Compound & Symmetry & Case & Method & Remark & Result & observed \\
\hline
scheelite-type YVO$_4$ & I4$_1$/a & $\mathrm{Va_{V}}$ center, defect formation energy minimized over growth conditions & r2SCAN with HSE06 band edges & - & formation energy E$_f$ of the defect with charge +2 for a Fermi level at the top of the valence band 2.19 eV; formation energy E$_f$ of the defect with charge +1 for a Fermi level at the top of the valence band 3.81 eV; formation energy E$_f$ of the defect with charge 0 for a Fermi level at the top of the valence band 5.99 eV; formation energy E$_f$ of the defect with charge -1 for a Fermi level at the top of the valence band 8.48 eV; formation energy E$_f$ of the defect with charge -2 for a Fermi level at the top of the valence band 10.97 eV & - \\
C$_{15}$H$_{15}$Hf & P6$_3$/m & - & r2SCAN+rVV10 & - & energy above the convex hull 200 meV per atom; cohesive energy per atom 5.10 eV atom⁻¹; density 2.31 g/cm3; formation energy per atom including spin-orbit coupling -0.027 eV atom⁻¹ & - \\
Co5Pt & P-62m & - & r²SCAN & - & on-site magnetic moment m_Pt 0.40 μ_B & - \\
Fe$_2$CoGe & F-43m & uniaxially strained by +1% along [001] & GGA-PBEsol & - & magnetic moment per atom 1.26 μB/atom & unstrained Fe2CoGe (F-43m): saturation moment per atom 1.25 μB (polycrystal, 5 K, SQUID magnetometry at 5 T) \\
Pnma SnSe(100) on P-3m1 Pr2O2S(0001) & - & - & r2SCAN+rVV10 with HSE06 band edges & 4f levels left out & valence band step from Pr$_2$O$_2$S to SnSe 1.52 eV; conduction band step from Pr$_2$O$_2$S to SnSe -1.37 eV & - \\
NaSbCl₂F₄ & P4₂/m & - & r2SCAN shifted to the HSE06 gap & - & direct optical absorption onset E$_{onset}$ at 1 μm⁻¹ 5.45 eV; computed onset energy in excess of the band gap E$_g$ 0.36 eV; direct optical absorption onset E$_{onset}$ at 10 μm⁻¹ 6.59 eV; coefficient of direct absorption for 589 nm light 0.00 per μm; η$_{max}$ of an ideal 0.5 μm thick solar cell (direct transitions only) 0.0 % & - \\
LuCrO$_4$ & I4$_1$22 & - & r2SCAN+U shifted to the HSE06 gap & - & computed onset energy in excess of the band gap E$_g$ 0.38 eV; direct optical absorption onset E$_{onset}$ at 10 μm⁻¹ 2.27 eV; coefficient of direct absorption for 589 nm light 0.00 per μm; η$_{max}$ of an ideal 0.5 μm thick solar cell (direct transitions only) 10.4 % & - \\
Rh$_5$Pt$_4$ & I4/mmm & - & r²SCAN & - & density of states at the Fermi level 1.60 per eV per atom & - \\
NiRu$_2$IrAl$_4$ & R-3m & - & r²SCAN & - & partial DOS of Ni 3d states at E$_F$ per eV and Ni atom 0.16; partial DOS of Ru 4d states at E$_F$ per eV and Ru atom 0.29; partial DOS of Ir 5d states at E$_F$ per eV and Ir atom 0.14; partial DOS of Al 3p states at E$_F$ per eV and Al atom 0.076 & - \\
Ti$_4$PS$_5$ & C2/m & - & r²SCAN & - & 3d orbital population per Ti atom (occupied states) 2.8; mean energy of the filled titanium 3d states measured from the Fermi level -3.36 eV; 3p orbital population per P atom (occupied states) 3.9; mean energy of the filled phosphorus 3p states measured from the Fermi level -4.36 eV; 3p orbital population per S atom (occupied states) 4.6; mean energy of the filled sulfur 3p states measured from the Fermi level -3.83 eV & - \\
Gd$_2$O$_2$Te & I4/mmm & - & r2SCAN and PBEsol & - & optical dielectric constant 8.03; ionic dielectric constant ε$_{ion}$ 16.1; refr. index 2.83; birefringence 0.364; reflectivity below the band gap 0.229; electronic polarizability α$_e$ 16.6 Å³ per formula unit & - \\
Ba(AsF6)F & P-1 & at 300 K & r²SCAN & - & 50% thermal conductivity accumulation frequency 48 cm⁻¹; 90% thermal conductivity accumulation frequency 377 cm⁻¹ & - \\